We ran DFT (r2SCAN) on tetragonal Li<sub>2</sub>InGaO<sub>4</sub> in I-4, No. 82 and found that its hole effective mass (harmonic mean over directions) is 1.060 m_e.
We ran DFT-LDA on a sheet of WReS2Se2 in Cm (2 layers) and found that its cleavage energy is 0.2 J/m^2.
When a neutral Y vacancy in L21 YPd<sub>2</sub>In (yttrium chemical potential at its upper limit) is calculated with DFT (r2SCAN), the formation enthalpy is 2.6 eV.
We ran r²SCAN+rVV10 with HSE06 band edges on a Mg dopant on an In site in tetragonal AgCd<sub>2</sub>InS<sub>4</sub> in I-42m, No. 121 (defect formation energy minimized over growth conditions) and found that its ΔH<sub>f</sub> (E<sub>F</sub> = E<sub>VBM</sub> + E<sub>g</sub>/2) is 0.62 eV.
When monoclinic ZnIn<sub>3</sub>SnN<sub>5</sub> in P2<sub>1</sub>, No. 4 is calculated with Meep, on r²SCAN+rVV10 with the gap of HSE06, the wire-grid polarizer extinction ratio at 193 nm is 54.6 dB and the 193 nm transmittance as a wire-grid polarizer is 28 %.
We ran r²SCAN+rVV10 with HSE06 band edges on an interstitial H atom in cubic Hg<sub>3</sub>ZnS<sub>4</sub> in P-43m, No. 215 (defect formation energy minimized over growth conditions) and found that its formation energy at the VBM for charge state +1 is 0.14 eV and its formation energy at the VBM for charge state 0 is 1.18 eV.
We ran r²SCAN+rVV10 on YRhOsS5 in C2/m and found that its formation energy per atom is -1.1 eV atom⁻¹.
We ran r²SCAN+rVV10 on triclinic KCu<sub>2</sub>OsBr<sub>8</sub> in P-1, No. 2 and found that its nearest-neighbour bond length d(Cu–Br) is 2.35 Å, its nearest-neighbour bond length d(Os–Br) is 2.45 Å and its nearest-neighbour bond length d(K–Br) is 3.30 Å.
When PbFCl-type CaHCl in P4/nmm is calculated with DFT (r2SCAN), the conduction-band Fröhlich electron–phonon coupling constant is 2.57, the electron polaron binding energy E<sub>p</sub> is 138 meV, the electron effective mass including polaronic renormalisation is 1.1 m_e, the hole Fröhlich parameter α<sub>h</sub> is 8.76 and the mean polar LO phonon energy is 52 meV.
We ran r²SCAN with spin–orbit coupling on monoclinic Ag<sub>2</sub>ZrTe<sub>3</sub> in C2/m, No. 12 (remark: The undoped crystal's own electrons and holes change the coefficient by 10 μV/K or more up to 10¹⁹ per cm³ at 600 K and up to 10²⁰ at 900 K, and the second set's often at heavier doping and lower temperature too. Those values hang on the gap, and on giving electrons and holes the same relaxation time. r2SCAN usually makes a gap too narrow) and found that its undoped Seebeck coefficient along the third-best conducting direction at room temperature is 390 μV/K, its undoped Seebeck coefficient along the third-best conducting direction at 600 K is 205 μV/K and its undoped Seebeck coefficient along the third-best conducting direction at 900 K is 131 μV/K.
We ran Boltzmann equation in r²SCAN+rVV10 on rhombohedral CdAlBiTe in R3m, No. 160 and found that its fractional contribution of intermode tunnelling to κ<sub>ph</sub> at room temperature from the phonon Boltzmann equation in r2SCAN is 0.63 %, its ratio of largest to smallest principal lattice thermal conductivity at room temperature from the phonon Boltzmann equation at the r²SCAN level is 1.12, its lattice contribution to the thermal conductivity along the least conducting axis at room temperature, calculated by solving the BTE with the r²SCAN functional is 5.74 W/(m K), its mean relative phonon linewidth at room temperature (BTE, r2SCAN) is 1.13 % and its lattice thermal conductivity (κ<sub>xx</sub> + κ<sub>yy</sub> + κ<sub>zz</sub>)/3 at room temperature (r2SCAN, BTE) is 6.21 W/(m K).
We ran hybrid DFT (HSE06) on monoclinic Na<sub>2</sub>Al<sub>2</sub>As<sub>3</sub> in P2<sub>1</sub>/c, No. 14 (-2.4% (010) biaxial strain) and found that its mean atomic volume is 22 Å³/atom. Experimentally, unstrained Na2Al2As3 (P21/c) has a volume of 22.70 Å³/atom (diffraction).
We ran DFT-LDA on rhombohedral Rb<sub>3</sub>YCl<sub>6</sub> in R-3, No. 148 and found that its mean atomic volume is 31 Å³/atom.
We ran mBEEF on L12 TaCo<sub>3</sub> ((111) plane strained biaxially by +2.4%, remaining dimensions unchanged) and found that its density of states within about 0.2 eV of the Fermi energy is 0.661 states/eV per atom, its average electron speed at the Fermi level is 2.936 10⁵ m/s, its E<sub>strained</sub> − E<sub>unstrained</sub> is 24.11 meV/atom and its half-trace of the in-plane stress tensor (compression negative) is 13.97 GPa.
We ran GLLB-SC on cubic Cs<sub>2</sub>NaCoC<sub>6</sub>N<sub>6</sub> in Fm-3m, No. 225 (+2.4% (001) biaxial strain) (remark: doubtful) and found that its hole effective mass (harmonic mean over directions) is 5.848 m_e.
We ran HSE06 with spin–orbit coupling on rhombohedral HgGa<sub>4</sub>P<sub>4</sub>Se in R3m, No. 160 and found that its S<sub>undoped</sub>(900 K) is -667 μV/K.